DFT results

[r²SCAN] La2Pt4Ge3P [#6]: states at the Fermi level per eV per atom of its element (La 5d) = 0.65, states at the Fermi level per eV per atom of its element (La 4f) = 0.12, states at the Fermi level per eV per atom of its element (Pt 5d) = 0.33, states at the Fermi level per eV per atom of its element (Ge 4s) = 0.086, states at the Fermi level per eV per atom of its element (Ge 4p) = 0.36, states at the Fermi level per eV per atom of its element (P 3p) = 0.38
[r²SCAN] SrMgGe [#62] (remark: without LO-TO splitting): highest zone-center phonon frequency = 252 cm-1
[r²SCAN] YPt2In3 [#191]: field gradient Vzz (Y) = 5.82 ×10²¹ V/m², field gradient's asymmetry (Y) = 0.00, field gradient Vzz (In) = -12.6 ×10²¹ V/m², field gradient's asymmetry (In) = 0.53, quadrupole coupling size (In) = 236 MHz, highest NQR line (In) = 38.4 MHz
[r2SCAN+U] SrLaFeSnO6 [#7], at a temperature of 300 K: lattice thermal conductivity = 4.2 W/(m K), isotopically pure lattice thermal conductivity = 4.2 W/(m K), lattice thermal conductivity in 100 nm grains = 2.7 W/(m K), lattice thermal diffusivity = 1.6 mm²/s, isochoric heat capacity = 2.64 MJ/(m³ K), heat capacity weighted anharmonic linewidth percent of frequency = 2.8
[vdW-DF-cx] ScInS3 [#36]: net magnetic moment = 0.0 μB/atom
[r²SCAN] La3PdPt3 [#44]: plasma frequency = 3.51 eV, rms Fermi velocity = 4.23 ×10⁵ m/s, resistivity times mean free path = 18.4 ×10⁻¹⁶ Ω m², lowest plasma frequency = 3.28 eV, highest plasma frequency = 3.72 eV, resistivity times mean free path along best axis = 15.4 ×10⁻¹⁶ Ω m²
[r²SCAN] Sc8Rh2Al [#44]: electrons per atom (filled shells, Sc 3d) = 1.8, band centre from the Fermi level (filled shells, Sc 3d) = -1.60 eV, electrons per atom (filled shells, Rh 4d) = 8.4, band centre from the Fermi level (filled shells, Rh 4d) = -2.97 eV, electrons per atom (filled shells, Al 3p) = 2.9, band centre from the Fermi level (filled shells, Al 3p) = -2.16 eV
[r²SCAN] Zr2BiP [#160]: sunlight absorbed by an opaque piece = 46 %, daylight through a 10 nm film = 22 %, width of hyperbolic range = 0.00 eV, mean interband ε2 from 800 to 2500 nm = 39
[MS2] Cs2ZnGe3Te8 [P212121]: calculated band gap = 0.8 eV; vs experimental value: band gap = 1.07 eV (orthorhombic)
[r²SCAN] In3Ga9Al2 [#71]: permittivity at 633 nm (ε1) = -51, permittivity at 633 nm (ε2) = 30
[r²SCAN] ScCoB4 [#55]: field gradient Vzz (Sc) = -0.62 ×10²¹ V/m², field gradient's asymmetry (Sc) = 0.63, quadrupole coupling size (Sc) = 3.30 MHz, highest NQR line (Sc) = 0.677 MHz, field gradient Vzz (Co) = 3.97 ×10²¹ V/m², field gradient's asymmetry (Co) = 0.55
[r2SCAN+rVV10] LaCuI [#164]: calculated band gap = 0.0 eV
[r²SCAN] face-centered cubic elemental potassium: bulk modulus = 3 GPa; vs experimental value: K (Im-3m): bulk modulus = 3.2 GPa (experimental value quoted from Kittel's table)
[r2SCAN+rVV10] ordered Hg0.75Cd0.25Te [#215]: electrons per atom (filled shells, Te 5p) = 4.9, band centre from the Fermi level (filled shells, Te 5p) = -2.35 eV
[r2SCAN+rVV10 with HSE06 band edges] BaMg2P2 [#164], H_i, at the allowed chemical potentials that minimize its formation energy: formation energy with Fermi level at valence band top (charge +1) = 0.34 eV, formation energy with Fermi level at valence band top (charge -1) = 2.40 eV
[r2SCAN+U] Ag8Mn7HfF48 [#2]: largest atomic moment = 2.46 μB, magnetisation = 0.18 T, lead of parallel spins over the best other order = -16 meV per magnetic atom
[r2SCAN+U] BaNbV2O8 [#164]: permittivity at 633 nm (ε1) = 3.3, permittivity at 633 nm (ε2) = 0.14
[r2SCAN+rVV10 with HSE06 band edges] MgCd3Se4 [P-43m], Se vacancy, in the growth that favours it most: formation energy with Fermi level at valence band top (charge +2) = -0.49 eV, formation energy with Fermi level at valence band top (charge +1) = 1.12 eV, formation energy with Fermi level at valence band top (charge 0) = 1.72 eV, formation energy with Fermi level at valence band top (charge -1) = 4.17 eV, formation energy with Fermi level at valence band top (charge -2) = 6.72 eV
[r²SCAN] SrSc(BO3)2 [#148]: Curie temperature = 65 K, mean field temperature = 153 K, Curie Weiss temperature = 153 K, magnon bandwidth = 694 meV
[r²SCAN] SrCuCrS3 [#11]: isochoric specific heat at 298 K = 0.458 J/(g K)
[HSE] Ge2Te3 [P-31m]: calculated band gap = 0.0 eV
[r2SCAN with spin–orbit coupling] Mn4Pd5Cu [#47]: orbital moments (spins along c, Cu) = 0.005 μB, orbital moments (spins along a, Cu) = 0.005 μB
[r2SCAN shifted to the HSE06 gap] CaY2Si3O10 [P-1]: refractive index at long wavelengths = 1.71, electronic permittivity = 2.94, refractive index at 589 nm = 1.73, birefringence at long wavelengths = 0.016, birefringence at 589 nm = 0.016, Abbe number = 65
[r2SCAN shifted to the HSE06 gap] Na2NpHfN4 [#10]: refractive index at long wavelengths = 2.61, electronic permittivity = 6.79, refractive index at 589 nm = 2.85, birefringence at long wavelengths = 0.691, birefringence at 589 nm = 0.910, onset of direct absorption at 1 per μm = 2.56 eV
[r²SCAN] Ti8CoAl2 [#71]: formation energy = -0.2 eV/atom
[r2SCAN with HSE06 band edges] SrS3 (strontium trisulfide) [#113], Cl_S, 4e position (0.18, 0.68, 0.47), grown under conditions most conducive to this defect: formation energy with Fermi level in mid gap = 1.17 eV
[r2SCAN+U] CuFeCrO4 [P4122]: calculated least direct gap = 1.54 eV
[r2SCAN+U] BaV4O8 [#12]: hole mass (along a) = 0.85 m_e, hole mass (along b) = 3.2 m_e, hole mass (normal to the ab plane) = 32 m_e
[r²SCAN] SrZnIn [C2/m]: states at the Fermi level per eV per atom of its element (Sr 4d) = 0.60, states at the Fermi level per eV per atom of its element (Zn 3d) = 0.008, states at the Fermi level per eV per atom of its element (In 5s) = 0.037, states at the Fermi level per eV per atom of its element (In 5p) = 0.64
[r²SCAN] Sc5Ta2B12 [#71]: volume = 10 Å³/atom
[HSE] Mg3H4O [#166]: calculated least direct gap = 5.29 eV
[r2SCAN+rVV10] cubic GaAs (111)A covered by α-Ti3AlC2 (0001), lattice match 2: shortest distance across = 2.57 Å, interface dipole = 1.03 eV